DFT results

[r²SCAN] LaYO3 (P2_1/m): C46 = -11.7 GPa
[PBEsol] YAgIn5 (P4/mmm): lowest ω_opt(Γ) (< 0 if imaginary) = 54.58 cm^-1, ρab (phonon-limited, 300 K) = 17.34 μΩ-cm, c-axis electron-phonon resistivity at room temperature = 24.77 μΩ-cm, electron-phonon mass enhancement parameter λ = 0.529, electron mean free path λ (300 K) = 7.331 nm
[r²SCAN+rVV10] KBaPS4 (Pnma): principal component of the electric field gradient at the potassium site = 1.29 ×10²¹ V/m², asymmetry parameter η of the K EFG tensor = 0.94, unsigned quadrupole coupling constant (QCC) of K = 1.88 MHz, highest nuclear quadrupole resonance frequency of potassium = 1.07 MHz, principal component of the electric field gradient at the barium site = -6.33 ×10²¹ V/m², asymmetry parameter η of the Ba EFG tensor = 0.38
[GW (G₀W₀@r²SCAN)] Mg2GeSiN4 (Pmn2_1): theoretical direct band gap = 4.56 eV, quasiparticle weight at the valence band maximum = 0.79, spectral weight of the quasiparticle peak at the CBM = 0.83, theoretical Eg^SOC = 4.56 eV, theoretical SOC-corrected minimum direct gap = 4.56 eV
[r²SCAN+rVV10] monoclinic ZnAs2: average volume per atom = 23 Å³ per atom [lab value: volume = 23.29 Å³/atom (diffraction)]
[r²SCAN+rVV10] Ba4PbSe5 (I4): average Bader charge of Ba = 1.44 e, average Bader charge of Pb = 0.92 e, average Bader charge of Se = -1.33 e
[PBEsol] V2SbS (R3m): product of resistivity and electron mean free path, averaged over directions = 10.07 10⁻¹⁶ Ω m², ab-plane ρ × λ = 8.197 10⁻¹⁶ Ω m², ρλ along the c-axis = 18.53 10⁻¹⁶ Ω m², Poisson's ratio (Voigt–Reuss–Hill average) = 0.357, polycrystalline longitudinal sound velocity = 5.359 km/s, polycrystalline shear wave velocity = 2.530 km/s
[r²SCAN] Co2NiCu (R-3m): bare conduction-electron plasma energy Ep = 7.05 eV, lowest unscreened intraband plasma energy over electric-field directions = 6.15 eV, lowest plasmon energy = 11.65 eV, −Re(ε)/Im(ε) at a wavelength of 633 nm = 0.51, solar-weighted absorptance of an optically thick sample = 30 %, luminous transmittance of a 10 nm thick film = 22 %
[mBJ] Na3CrH6 (C2/m), -1.5% biaxial strain in the (001) plane: strong-absorption edge at α = 10 × 10⁴ cm⁻¹ = 5.252 eV, spectral reflectance at 589 nm = 5.821 %, real part of the complex refractive index at 589 nm = 1.636, k at 589 nm = 0.000, real part of the complex refractive index at 193 nm = 2.341, k at 193 nm = 1.272
[r²SCAN] Mn4RuIr2Ga(112) (I-4m2): surface energy per unit area = 2.0 J/m²
[HSE06 with spin-orbit coupling] Sr12Pb4Po3Te13 (R3m): theoretical bandgap = 0.4 eV
[r²SCAN with HSE06's shift] a-Te0.46Se0.32Ge0.22 (remark: a learned potential made the glass; this method failed a lab check: Tauc gap, between like materials): theoretical optical band gap Eg from the Tauc plot = 0.827 eV
[r²SCAN] Co2Ni3 (C2/m): average Bader charge of Co = 0.11 e, average Bader charge of Ni = -0.07 e
[r²SCAN] BaGa8 (I4/mmm): ΔHf = -0.1 eV per atom
[r²SCAN] HfZrN (P3m1): Hf 5d electron count per atom (filled states) = 2.7, barycentre of the filled part of the Hf 5d band referenced to the Fermi energy = -2.21 eV, Zr 4d electron count per atom (filled states) = 2.8, barycentre of the filled part of the Zr 4d band referenced to the Fermi energy = -2.00 eV, N 2p electron count per atom (filled states) = 4.1, barycentre of the filled part of the N 2p band referenced to the Fermi energy = -5.08 eV
[LDA] AgC2S2O6F6 (P-1) (remark: doubtful: it includes the strain energy of another functional's geometry): ΔHf = -1.4 eV per atom